orthorhombic cesium manganese tin telluride Cs2MnSnTe4(001) surface (No. 70), 19.0 Å thick film
functional: HISS
surface IP: 5.03 eV

C10H7Br2NO3S (P-1)
functional: r2SCAN+rVV10
minimum carbon–hydrogen bond distance d_min: 1.09 angstrom
minimum carbon–oxygen bond distance d_min: 1.20 angstrom
nearest-neighbour C–C distance: 1.36 angstrom
minimum carbon–nitrogen bond distance d_min: 1.42 angstrom
minimum carbon–sulfur bond distance d_min: 1.72 angstrom
minimum carbon–bromine bond distance d_min: 1.85 angstrom

silicon(110)/diplatinum silicide interface, with Ga segregation
functional: DFT-r2SCAN
energy per unit interface area: 0.50 J m⁻²

monoclinic intermetallic TiTa4Mo (No. 12), ε_[100] = -0.75%, uniaxial
functional: DFT-HSE06
average volume per atom: 17.4 Å³ per atom

orthorhombic gallium orthotantalate (No. 30)
functional: DFT-r2SCAN
elastic stiffness constant C11: 361 GPa
elastic stiffness constant C12: 168 GPa
elastic stiffness constant C13: 118 GPa
elastic stiffness constant C22: 355 GPa
elastic stiffness constant C23: 176 GPa
elastic stiffness constant C33: 307 GPa

BiGa2OF7 (Imm2)
functional: DFT-r2SCAN
high-frequency dielectric constant: 2.60
vibrational part of the static dielectric constant: 5.56
refractive index (RI): 1.61
birefringence: 0.045
R (below Eg): 0.055
electronic dipole polarizability: 12.9 Å³ per formula unit

a-Ga22Sn24Te54
functional: r2SCAN+rVV10
remark: a learned potential made the glass
average Born effective charge of Ga: 2.48 e
average Born effective charge of Sn: 3.17 e
average Born effective charge of Te: -2.43 e

trigonal Al2SeS (No. 164)
functional: DFT (LDA)
remark: without LO-TO splitting
highest-frequency Γ mode without LO–TO splitting: 481 cm^-1

tetragonal intermetallic RuIr2NiAl4(110) surface (No. 99), 4.2 Å thick film
functional: DFT-r2SCAN
density of states within about 0.2 eV of the Fermi energy: 0.701 states/eV per atom

hexagonal intermetallic Mg3Pd2Hg3 (No. 189)
functional: DFT-r2SCAN
average Bader volume per Mg atom: 6.1 Å³
average Bader volume per Pd atom: 25.9 Å³
average Bader volume per Hg atom: 26.6 Å³

orthorhombic zirconium titanate (No. 31), superlattice period 2 + 2
functional: DFT-HSE06
average distance between Zr and its 6 nearest neighbours: 2.082 angstrom

orthorhombic intermetallic Ti12GaSn3 (No. 47)
functional: DFT-r2SCAN
Ga-site Vzz: -1.03 ×10²¹ V/m²
asymmetry parameter of the electric field gradient at Ga: 0.31
magnitude of e²qQ/h at the Ga site: 4.26 MHz
highest zero-field quadrupole resonance frequency of the Ga nuclei: 2.16 MHz

hexagonal Tb3CuSiSe7 (No. 173), P-for-Si substitution (P_Si)
functional: r2SCAN with HSE06 band edges
zero-phonon line for hole capture in charge state 0: 1.63 eV
Franck–Condon shift for hole capture at charge 0: 0.41 eV
avg. phonon energy (h⁺ capture at q = 0): 20 meV
Huang–Rhys factor (lower bound) for hole capture in the 0 charge state: 20.6
classical nonradiative hole-trapping barrier (defect charge 0 before capture): 0.90 eV
PL band maximum ħω_max for radiative capture of a VBM hole in charge state 0: 1.22 eV

HgSnSeTe (P63mc), at 1.5 GPa
functional: N12-SX
theoretical E_gap: 0.50 eV

Ag4AuGa (Amm2)
functional: DFT-r2SCAN
silver 4d density of states at the Fermi energy per eV per silver atom: 0.044
gold 5d density of states at the Fermi energy per eV per gold atom: 0.059
gallium 4s density of states at the Fermi energy per eV per gallium atom: 0.098
gallium 4p density of states at the Fermi energy per eV per gallium atom: 0.41

InGaAs2(001)/nickel germanide interface
functional: DFT-r2SCAN
energy per unit interface area: 1.14 J m⁻²

MnScO3 (P21/c)
functional: DFT-r2SCAN
remark: without scattering by spins
lattice contribution to the thermal conductivity along a at 300 K (Boltzmann transport, r2SCAN functional): 3.24 W/m·K
κph(300 K) parallel to b from the Peierls–Boltzmann equation at the r²SCAN level: 3.61 W/m·K
c-axis phonon thermal conductivity κph at T = 300 K (Boltzmann transport equation, r²SCAN meta-GGA): 3.00 W/m·K
average LTC at 300 K excluding isotope scattering, from r2SCAN Boltzmann transport calculations: 3.16 W/m·K
LTC in the direction of easiest heat flow at 300 K from the phonon Boltzmann equation at the r2SCAN level: 3.61 W/m·K

SnP2N4 (Cmm2), at 600 K
functional: DFT-r2SCAN
cubic anharmonic force as a percentage of the harmonic force at classical thermal displacements: 16
percentage of the inverse lifetime of heat-carrying phonons due to four-phonon collisions: 6
percentage of lattice thermal conductivity from wave-like tunnelling: 10

trigonal intermetallic NiPt2Zn3 (No. 164)
functional: DFT-r2SCAN
minimum platinum–zinc bond distance d_min: 2.54 angstrom
minimum nickel–zinc bond distance d_min: 2.55 angstrom

trigonal Mg3SnS2Te2 (No. 156), pressurized to 6 GPa
functional: PET-OMat-S (machine-learned potential)
lowest zone-center optical phonon frequency (negative if imaginary): -43.13 cm^-1

tetragonal titanium niobium fluoride TiNbF6 (No. 139)
functional: r2SCAN+U
hull distance: 70 meV/atom
density: 3.19 g cm⁻³

MgCu2-type cerium dialuminide
functional: revPBE
average volume per atom: 21.4 Å³ per atom
experimental value: volume = 21.74 Å³/atom (diffraction)

monoclinic intermetallic La2RuCu2 (No. 12)
functional: DFT-r2SCAN
DOS(EF): 0.73 per eV per atom

monoclinic lithium gallium chromium oxide Li4GaCr3O8 (No. 10)
functional: r2SCAN+U
largest atom-resolved magnetic moment: 2.43 μB
saturation magnetization: 0.00 T
E(lowest non-FM order) − E(FM): -33 meV per magnetic atom